Calculated properties

Zn2GeTe4 [I-42m] / HSE06 + SOC / intrinsic Seebeck coefficient at 600 K: 4 μV/K / intrinsic Seebeck coefficient at 900 K: 18 μV/K
Ge7Si9 [Pm], In on Ge's site, site 1a at 0.63 0 0.63, in the growth that favours it most / r²SCAN with HSE06 band edges / energy of formation for net charge 0 with the electron chemical potential at the VBM: 1.30 eV / energy of formation for net charge -1 with the electron chemical potential at the VBM: 1.32 eV
Zr4AuZnC2 [P-6m2] / r²SCAN / mean Bader charge on zirconium atoms: 1.68 e / mean Bader charge on gold atoms: -1.30 e / mean Bader charge on zinc atoms: -1.05 e / mean Bader charge on carbon atoms: -2.17 e
Rb2SrZrSe4 [P2/m] / r²SCAN+rVV10 / b-axis hole effective mass: 0.29 m0 / effective mass of holes at 3° to the a-axis: 0.89 m0 / hole effective mass mh* at 3° from the (001) normal: 2.5 m0
pyrite-type MgTe2 (110), Te-terminated, with Mg2Te2 beneath, from the bulk band edges / HSE06 / E_vac − E_CBM: 3.7 eV
MgRhB [P6222] / r²SCAN / elastic constant C11: 285 GPa / elastic constant C12: 110 GPa / elastic constant C13: 96.9 GPa / elastic constant C33: 377 GPa / elastic constant C44: 62.6 GPa
chalcopyrite BeSiAs2, negative charge carriers (e⁻) / HSE06 + SOC / 600 K Seebeck coefficient when doped to 1e+18 carriers per cubic centimeter: -587 μV/K / 600 K Seebeck coefficient when doped to 1e+19 carriers per cubic centimeter: -390 μV/K / 600 K Seebeck coefficient when doped to 1e+20 carriers per cubic centimeter: -202 μV/K / 600 K Seebeck coefficient when doped to 1e+21 carriers per cubic centimeter: -73 μV/K
rock salt TiC, +2% [111] uniaxial strain / WC / softest optical mode frequency at q = 0 (negative if unstable): 517.0 cm⁻¹
CoCrSe2 [Pmm2] / r²SCAN + SOC / orbital contribution to the Co magnetic moment with spins oriented along the a axis: 0.098 μB / orbital magnetic moment of cobalt with spins along the b axis: 0.098 μB
Ni3RuSb3 [P21/c] / r²SCAN+rVV10 / total magnetic moment per atom: 0.0 μB/atom
TiNi4Pt [F-43m] / r²SCAN / elastic shear modulus: 109 GPa / elastic modulus (E): 282 GPa / Poisson's ratio σ: 0.29 / ρ: 11.1 g/cc / K: 227 GPa / universal anisotropy factor AU: 0.03
Mn3Pt [Pm-3m] / r²SCAN / electronic density of states near the Fermi level (within about 0.2 eV): 1.119 states/eV per atom / ⟨vF⟩: 2.823 10⁵ m/s / spin polarization ratio near the Fermi energy: 37.10 % / maximum site-projected spin moment: 3.072 μB [expt.: ordered moment = 3 μB (for Mn, give or take 0.3, at 77 K, by neutron diffraction, on a powder)]
Ba2CuAgGe6 [Amm2] / PET-MAD-S 1.6 (machine-learned potential) / atomic volume: 22 Å3/atom
SnGe3O8 [Immm] / r²SCAN / atomic volume: 10 Å3/atom
K6YbI8 [Fm-3m] / r²SCAN+rVV10 / K-site Vzz: 0.50 ×10²¹ V/m² / asymmetry parameter of the electric field gradient at K: 0.59 / K quadrupolar coupling constant CQ (absolute value): 0.730 MHz / highest NQR transition frequency for K: 0.386 MHz / Yb-site Vzz: 0.00 ×10²¹ V/m²
Li4RuSbO6 [C2] / r²SCAN / effective mass of holes at 2° to the a-axis: 4.9 m0
MgAl2O4 spinel [Fd-3m] / r²SCAN+rVV10 / static k value: 8 [expt.: static permittivity = 8.5 (spinel)]
La2CuSn2 [C2/m] / r²SCAN / DOS at the Fermi level: 0.34 per eV per atom
Ta3CoB3 (011) [Cmcm] / r²SCAN / surface energy: 3.8 J m⁻²
NiH6C4O6 [P21/c] / the RPA on the spins' coupling (on r²SCAN+U's orbitals) / RPA ferromagnetic stabilization energy: -8 meV per magnetic atom
α-MnTe [P63/mmc] / PBEsol+U / ion-clamped dielectric constant: 12.2 / ionic dielectric constant: 11.0 / index of refraction: 3.50 / refractive index anisotropy (Δn): 0.069 / below-bandgap Fresnel reflectance: 0.308 / electronic polarisability: 9.34 Å³ per formula unit [expt.: electronic permittivity = 11.5 (hexagonal, single crystal, 300 K, unpolarised light, Kramers-Kronig of IR reflectance), refractive index = 3.26 (at 589 nm)]
ZnGa3ON3 [P1], S incorporated on the N sublattice (S(N)), 1a site (0.15, 0.33, 0.44), in equilibrium with the host's decomposition products / r²SCAN with HSE06 band edges (remark: further charges may be stable) / energy of formation for net charge 0 with the electron chemical potential at the VBM: 2.47 eV
ScRhIn4Ga [P4/mmm] / r²SCAN / elastic shear modulus: 37.6 GPa / elastic modulus (E): 98.3 GPa / Poisson's ratio σ: 0.31 / ρ: 7.70 g/cc / K: 84.8 GPa / universal anisotropy factor AU: 0.33
SrCu4P2 [P42/mnm] / r²SCAN / Cu quadrupolar coupling constant CQ (absolute value): 7.74 MHz / highest NQR transition frequency for Cu: 3.89 MHz / P-site Vzz: -7.25 ×10²¹ V/m² / asymmetry parameter of the electric field gradient at P: 0.59